Task: estimate the r2SCAN result for Ce3Si2S8Cl in C2/c.
Answer: volume 24 Å³/atom
In experiments on Ce3Si2S8Cl (C2/c), the volume is 23.35 Å³/atom (diffraction).

Task: estimate the r2SCAN result for intermetallic Ti2CrIr in P4/mmm.
Answer: elastic constant (C11) 322 GPa, elastic constant (C12) 130 GPa, elastic constant (C13) 113 GPa, elastic constant (C33) 327 GPa, elastic constant (C44) 107 GPa and elastic constant (C66) 104 GPa

Task: estimate the r2SCAN result for Ca2LiSiN3 in P21/c.
Answer: mean phonon frequency (Li) 410 cm-1, mean phonon frequency (Ca) 216 cm-1, mean phonon frequency (Si) 502 cm-1 and mean phonon frequency (N) 495 cm-1

Q: What does r²SCAN+rVV10 shifted to the HSE06 gap give for Rb2SiOS2 in C2/m?
A: The onset of direct absorption at 1 per μm is 4.93 eV, the theoretical onset above band gap is 0.35 eV, the onset of direct absorption at 10 per μm is 5.24 eV, the direct absorption at 589 nm is 0.00 per μm and the efficiency of an ideal solar cell 0.5 μm thick by direct absorption is 0.0 %.

Q: What does r²SCAN-L give for Au2In3Sb (gold indium antimonide) in P-4m2?
A: The theoretical band gap is 0.0 eV.

Q: What does HSE06 give for La3Sr2BaN3O3 in Cm?
A: The theoretical band gap is 2.5 eV.

Q: What does r²SCAN+rVV10 give for Sb3O2S3 in I4/mmm?
A: The mean Bader basin volume (Sb) is 18.3 Å³, the mean Bader basin volume (O) is 11.6 Å³ and the mean Bader basin volume (S) is 24.4 Å³.

Q: What does PBE0 give for an oxygen-site vacancy (V_O) in hexagonal La2O3?
A: The transition level above valence band (+2/+1) is 4.06 eV, the transition level above valence band (+1/0) is 4.52 eV and the transition level above valence band (0/-2) is 5.46 eV.